DFT results

At the r2SCAN level, HoMn6Sn6 [P6/mmm] shows an E_hull of 2 meV atom⁻¹, a DOS(EF) of 0.52 per eV per atom, an unrenormalised electronic heat capacity coefficient of 16.0 mJ/(mol K²), a density of 8.02 g/cm^3, a net magnetic moment excluding 4f moments of 0.00 μB per formula unit and a ΔHf (incl. SOC) of -0.185 eV atom⁻¹. According to r2SCAN, orthorhombic Pt1 S1 Sb1 [#29] has an E_hull of 37 meV atom⁻¹, a cohesion energy of 4.18 eV atom⁻¹, a DOS(EF) of 0.23 per eV per atom, an unrenormalised electronic heat capacity coefficient of 1.62 mJ/(mol K²), a density of 9.25 g/cm^3 and a ΔHf (incl. SOC) of -0.432 eV atom⁻¹. In the lab, Pt1 S1 Sb1 (P213) shows a Sommerfeld coefficient of 4.23 mJ/(mol K²) (from 2 to 4.5 K, from the heat capacity, on a polycrystal).